Computed values

C2 Sc5 (space group C2/m, No. 12) was studied in DFT (r2SCAN), where its volume equals 18.8 Å³ per atom.
Fe4 Pd15 Te1 (space group P4/mmm, No. 123) was studied in DFT (r2SCAN), where its volume equals 14.9 Å³ per atom.
Within DFT (r2SCAN), Ba2 Na1 O3 (space group Immm, No. 71) is found to have a volume of 18.5 Å³ per atom.
Within r²SCAN+D3(BJ)-ATM, C3H9ClSi (space group P21/m, No. 11) (4 GPa) is found to have a volume of 8.6 Å³ per atom. As measured, C3H9ClSi (P21/m) at ambient pressure has a volume of 11.72 Å³/atom (157 K, diffraction).